r²SCAN+U predicts that SnV6O12 (I4/m) (remark: the magnetic order is undecided) has a maximum on-site magnetic moment of 1.35 μB, a spontaneous magnetization of 0.43 T and a magnetic energy difference ΔE = E_other − EFM (lowest-energy other order) of 3 meV per magnetic atom.

r2SCAN predicts that MnAlB (#63) has a maximum on-site magnetic moment of 2.37 μB, a spontaneous magnetization of 0.00 T, an absolute value of the spin polarization at EF of 0.00 % and a magnetic energy difference ΔE = E_other − EFM (lowest-energy other order) of -97 meV per magnetic atom.

r2SCAN gives BaSrCrRuO6 (#186) a maximum on-site magnetic moment of 1.81 μB and a spontaneous magnetization of 0.37 T.

r²SCAN+U gives Co3MnO8 (#186) a maximum on-site magnetic moment of 2.63 μB and a spontaneous magnetization of 0.00 T.

r2SCAN gives PdCrO4 (#65) a maximum on-site magnetic moment of 1.56 μB, a spontaneous magnetization of 0.00 T and a magnetic energy difference ΔE = E_other − EFM (lowest-energy other order) of -21 meV per magnetic atom.

r2SCAN gives La2Ni5Cu12 (#166) a maximum on-site magnetic moment of 0.34 μB, a spontaneous magnetization of 0.04 T, an absolute value of the spin polarization at EF of 10 % and a magnetic energy difference ΔE = E_other − EFM (lowest-energy other order) of 5 meV per magnetic atom.

r2SCAN predicts that Sr4Zn3Ga (#25) has a maximum on-site magnetic moment of 0.04 μB, a spontaneous magnetization of 0.03 T and an absolute value of the spin polarization at EF of 4 %.

r2SCAN gives DyFeO3 (Pnma) (remark: 4f moments left out) a maximum on-site magnetic moment of 3.80 μB, a spontaneous magnetization of 0.00 T and a magnetic energy difference ΔE = E_other − EFM (lowest-energy other order) of -281 meV per magnetic atom. In experiments on it, the saturation magnetisation is 0.0128 T (orthoferrite, weak net moment of canted antiferromagnet).

r2SCAN gives ZnPdScF7 (P-1) a maximum on-site magnetic moment of 1.40 μB, a spontaneous magnetization of 0.00 T and a magnetic energy difference ΔE = E_other − EFM (lowest-energy other order) of -24 meV per magnetic atom.

r²SCANh gives Nb2V4O9 (#165) a maximum on-site magnetic moment of 2.10 μB, a spontaneous magnetization of 0.00 T and a magnetic energy difference ΔE = E_other − EFM (lowest-energy other order) of -216 meV per magnetic atom.

r²SCAN+U gives Na2FeF5 (#15) a maximum on-site magnetic moment of 4.06 μB, a spontaneous magnetization of 0.00 T and a magnetic energy difference ΔE = E_other − EFM (lowest-energy other order) of -20 meV per magnetic atom.

r²SCAN+rVV10 gives NiSi2Se5F (#2) (remark: the magnetic order is undecided) a maximum on-site magnetic moment of 0.89 μB, a spontaneous magnetization of 0.06 T, an absolute value of the spin polarization at EF of 93 % and a magnetic energy difference ΔE = E_other − EFM (lowest-energy other order) of 0.0 meV per magnetic atom.

r2SCAN predicts that RuIr2O6 (#136) has a maximum on-site magnetic moment of 0.55 μB, a spontaneous magnetization of 0.03 T, an absolute value of the spin polarization at EF of 3 % and a magnetic energy difference ΔE = E_other − EFM (lowest-energy other order) of 15 meV per magnetic atom.

r²SCAN+U predicts that CdZn7Ni8O16 (#166) has a maximum on-site magnetic moment of 1.69 μB, a spontaneous magnetization of 0.00 T and a magnetic energy difference ΔE = E_other − EFM (lowest-energy other order) of -6 meV per magnetic atom.

r²SCAN+rVV10 predicts that CdMn4Se5 (#63) has a maximum on-site magnetic moment of 4.34 μB, a spontaneous magnetization of 0.00 T and a magnetic energy difference ΔE = E_other − EFM (lowest-energy other order) of -148 meV per magnetic atom.

r2SCAN predicts that W3Fe (P4/mmm) (remark: the magnetic order is undecided) has a maximum on-site magnetic moment of 2.71 μB, a spontaneous magnetization of 0.51 T and an absolute value of the spin polarization at EF of 2 %.

r2SCAN gives Er2Mn2Si2C (#12) (remark: 4f moments left out) a maximum on-site magnetic moment of 2.33 μB, a spontaneous magnetization of 0.00 T, an absolute value of the spin polarization at EF of 0.00 % and a magnetic energy difference ΔE = E_other − EFM (lowest-energy other order) of -103 meV per magnetic atom.

r²SCAN+rVV10 gives TiGeNbTe4 (#14) a maximum on-site magnetic moment of 0.27 μB, a spontaneous magnetization of 0.00 T and a magnetic energy difference ΔE = E_other − EFM (lowest-energy other order) of -10 meV per magnetic atom.

r2SCAN gives Sr3Mo2Al3 (#63) (remark: the magnetic order is undecided) a maximum on-site magnetic moment of 0.07 μB, a spontaneous magnetization of 0.02 T and an absolute value of the spin polarization at EF of 16 %.

r2SCAN gives Sc2TiAl (#63) (remark: the magnetic order is undecided) a maximum on-site magnetic moment of 1.31 μB, a spontaneous magnetization of 0.36 T, an absolute value of the spin polarization at EF of 23 % and a magnetic energy difference ΔE = E_other − EFM (lowest-energy other order) of 1 meV per magnetic atom.

r2SCAN predicts that La11Mg9Co4 (#65) (remark: the magnetic order is undecided) has a maximum on-site magnetic moment of 1.55 μB, a spontaneous magnetization of 0.06 T, an absolute value of the spin polarization at EF of 8 % and a magnetic energy difference ΔE = E_other − EFM (lowest-energy other order) of 2 meV per magnetic atom.

r2SCAN gives HoCo2Ga (#51) (remark: 4f moments left out; the magnetic order is undecided) a maximum on-site magnetic moment of 1.87 μB, a spontaneous magnetization of 0.00 T, an absolute value of the spin polarization at EF of 0.00 % and a magnetic energy difference ΔE = E_other − EFM (lowest-energy other order) of -1 meV per magnetic atom.

r²SCAN+U gives V5O9 (#1) a maximum on-site magnetic moment of 1.39 μB, a spontaneous magnetization of 0.58 T and a magnetic energy difference ΔE = E_other − EFM (lowest-energy other order) of 11 meV per magnetic atom.

r2SCAN gives Sr2Co(BO3)2 (C2/m) a maximum on-site magnetic moment of 2.57 μB, a spontaneous magnetization of 0.00 T and a magnetic energy difference ΔE = E_other − EFM (lowest-energy other order) of -11 meV per magnetic atom.

r²SCAN+rVV10 gives NpPd2Sb (#8) a maximum on-site magnetic moment of 3.72 μB, a spontaneous magnetization of 0.00 T, an absolute value of the spin polarization at EF of 0.00 % and a magnetic energy difference ΔE = E_other − EFM (lowest-energy other order) of -39.4 meV per magnetic atom.

r2SCAN gives Fe3Pd (#223) a maximum on-site magnetic moment of 3.03 μB, a spontaneous magnetization of 2.04 T, an absolute value of the spin polarization at EF of 60 % and a magnetic energy difference ΔE = E_other − EFM (lowest-energy other order) of 250 meV per magnetic atom.

r2SCAN gives Li4IrO5 (#87) a maximum on-site magnetic moment of 1.01 μB, a spontaneous magnetization of 0.00 T and a magnetic energy difference ΔE = E_other − EFM (lowest-energy other order) of -122 meV per magnetic atom.

PBEsol predicts that Ti3Mo2Mn4Al3C6 (#63) has a maximum on-site magnetic moment of 0.91 μB, a spontaneous magnetization of 0.00 T, an absolute value of the spin polarization at EF of 0.00 % and a magnetic energy difference ΔE = E_other − EFM (lowest-energy other order) of -18 meV per magnetic atom.

r2SCAN predicts that FePd2Al3 (#164) has a maximum on-site magnetic moment of 2.04 μB, a spontaneous magnetization of 0.00 T, an absolute value of the spin polarization at EF of 0.00 % and a magnetic energy difference ΔE = E_other − EFM (lowest-energy other order) of -57 meV per magnetic atom.

r²SCAN+U gives GdCuO2 (#166) a maximum on-site magnetic moment of 6.86 μB, a spontaneous magnetization of 0.00 T and a magnetic energy difference ΔE = E_other − EFM (lowest-energy other order) of -4 meV per magnetic atom.

r²SCAN+U+rVV10 gives cupric triflate (CuC2S2O6F6) (#2) a maximum on-site magnetic moment of 0.78 μB, a spontaneous magnetization of 0.00 T and a magnetic energy difference ΔE = E_other − EFM (lowest-energy other order) of -4 meV per magnetic atom.

r2SCAN gives SrTcO3 (P63/mmc) (remark: the magnetic order is undecided) a maximum on-site magnetic moment of 1.25 μB and a spontaneous magnetization of 0.00 T. As measured, SrTcO3 (perovskite, Pnma) has an ordered moment of 1.9 μB (powder, for Tc, earlier experiment).